Calculated properties

Formula; Space group; Functional; Remark; Result; lab value
Al₅O₃N₃; Pmm2; r2SCAN; -; "density 3.01 g/cm³; energy above competing phases 117 meV/atom; cohesive energy 5.99 eV/atom"; -
Al₂GaFeO₆; R3; r²SCAN+U; -; "density 4.99 g/cm³; energy above competing phases 30 meV/atom"; -
CrCuO₄; Cmcm; r²SCAN+U; -; "density 4.23 g/cm³; energy above competing phases -36 meV/atom"; -
glassy B₂O₃-doped SiO₂ (8.7 mol% B₂O₃); -; r²SCAN+rVV10; a learned potential made the glass; "density 2.142 g/cm³; Young's modulus 55.685 GPa; mean coordination of the cations 3.826; mean bond length 1.587 Å; formation energy -2.908 eV/atom"; -
Al₂Be₄O₇; C222₁; r2SCAN; -; "density 3.27 g/cm³; cohesive energy 6.17 eV/atom"; -
FeCsF₆; R3̄m; HSE06; -; "density 3.423 g/cm³; lattice constant a 7.968 Å; lattice constant c 8.012 Å"; -
melt-quenched amorphous W₆₅Mo₃₅; -; r2SCAN; a learned potential made the glass; "density 15.557 g/cm³; mean coordination 12.883; mean bond length 2.889 Å; formation energy 0.388 eV/atom"; -
Al₅NiMg; P4/mmm; r2SCAN; -; "density 3.19 g/cm³; energy above competing phases 52 meV/atom; cohesive energy 3.66 eV/atom; states at Fermi level 0.38 per eV per atom"; -
amorphous Hf70La30 oxynitride with 31% N; -; r²SCAN+rVV10; a learned potential made the glass; density 8.52 g/cm³; -
CsSr4YAs4; Pmc21; r2SCAN; -; "density 4.17 g/cm³; energy above competing phases 158 meV/atom; cohesive energy 3.53 eV/atom"; -
Zn3RuSe8; R-3; r2SCAN; -; "density 6.41 g/cm³; energy above competing phases 135 meV/atom; cohesive energy 3.00 eV/atom"; -
Ti₃Te₂; I4/mmm; r2SCAN; -; "density 5.79 g/cm³; energy above competing phases 76 meV/atom; cohesive energy 4.35 eV/atom; states at Fermi level 0.64 per eV per atom"; -
ReV₇Ti₄O₂₈; R3; r2SCAN; -; "density 3.08 g/cm³; energy above competing phases 37 meV/atom; cohesive energy 6.11 eV/atom"; -
CaAg2; P63/mmc; r2SCAN; -; "density 6.45 g/cm³; energy above competing phases 18 meV/atom; cohesive energy 2.87 eV/atom; states at Fermi level 0.39 per eV per atom"; -
Ag₄PdSr; F4̄3m; r2SCAN; -; "density 8.609 g/cm³; mean distance to the nearest neighbour 2.922 Å; lattice constant a 7.844 Å; mean distance from the Sr site to its 16 nearest neighbours 3.289 Å"; -
glassy Hf₀.₄₇Si₀.₂₈Zr₀.₂₅O₂; -; r²SCAN+rVV10; a learned potential made the glass; "density 6.348 g/cm³; Young's modulus 116.186 GPa; mean coordination of the cations 5.630; mean bond length 2.012 Å; formation energy -3.460 eV/atom"; -
AgBaSb; P6₃/mmc; r2SCAN; -; "density 6.385 g/cm³; mean distance to the nearest neighbour 3.087 Å; lattice constant a 4.861 Å; lattice constant c 9.326 Å; mean distance from the Ba site to its 14 nearest neighbours 3.794 Å"; a = 4.837, c = 9.177 Å (diffraction)
Mn2VTe5; C2/m; r²SCAN+rVV10; -; "density 6.37 g/cm³; energy above competing phases 24 meV/atom; cohesive energy 3.52 eV/atom; states at Fermi level 0.35 per eV per atom"; -
Sc₁₂K₂Ge₃S₁₂; C2/m; r2SCAN; -; "density 3.29 g/cm³; energy above competing phases 7 meV/atom; cohesive energy 5.23 eV/atom; states at Fermi level 0.14 per eV per atom"; -
melt-quenched amorphous Co₈₇Ta₁₃; -; r2SCAN; a learned potential made the glass; "density 10.543 g/cm³; mean coordination 12.485; mean bond length 2.556 Å; formation energy 0.075 eV/atom"; -
Nb₂LiO₅; P1̄; r2SCAN; -; "density 5.17 g/cm³; energy above competing phases 21 meV/atom; cohesive energy 6.34 eV/atom"; -
CrO₂; I4/m; r²SCAN+rVV10; -; "density 4.06 g/cm³; energy above competing phases 111 meV/atom; cohesive energy 5.28 eV/atom; states at Fermi level 0.31 per eV per atom"; CrO2 (P42/mnm): density = 4.8 g/cm³ (powder), cohesive energy = 5.16 eV per atom
Zr₆HfBa₇O₂₁; R3̄; r2SCAN; -; "density 6.47 g/cm³; energy above competing phases 0 meV/atom; cohesive energy 6.87 eV/atom"; -
Ta2CoRu; Fm-3m; r2SCAN; -; "density 14.25 g/cm³; energy above competing phases 83 meV/atom; cohesive energy 6.97 eV/atom; states at Fermi level 0.66 per eV per atom"; -